Crystal & Symmetry & Case & Method & Result & observed \\
\hline
tetragonal Cs₂NiO₂ & I4/mmm & - & HSE06 & lattice parameter a 4.444 Å; unit cell dimension c 13.63 Å; volumetric mass density 4.399 g/cc; average nearest-neighbor distance 2.232 Å; mean Cs–neighbor distance (5 nearest neighbors) 3.143 Å & a = 4.407, c = 13.561 Å (298 K, powder X-ray diffraction) \\
Sr6Au2N3Cl & P-3m1 & - & r2SCAN & ⟨q_Bader⟩(Sr) 1.41 e; ⟨q_Bader⟩(Au) -0.86 e; ⟨q_Bader⟩(N) -1.96 e; ⟨q_Bader⟩(Cl) -0.87 e & - \\
3C-SiC & F-43m & interstitial Co & HSE06 & E(+/0) - E_VBM 1.53 eV; E_CBM - E(+/0) 0.70 eV; E(0/-) - E_VBM 1.99 eV; E_CBM - E(0/-) 0.24 eV & - \\
Gd3InS6 & Pnnm & - & HSE06 & calculated energy band gap 1.8 eV & - \\